Computed values

When monoclinic Ga2S3 is calculated with DFT-r2SCAN, the equilibrium volume at 300 K is 22.21 Å³ per atom, the theoretical density at a temperature of 300 K is 3.52 g/cm³ and the static-lattice bulk modulus is 36 GPa. In the lab, Ga2S3 (Cc) shows a volume of 21.34 Å³/atom (294 K, diffraction), a density of 3.7 g/cm³ (monoclinic, 298 K) and a bulk modulus of 47 GPa (powder, high-pressure X-ray diffraction).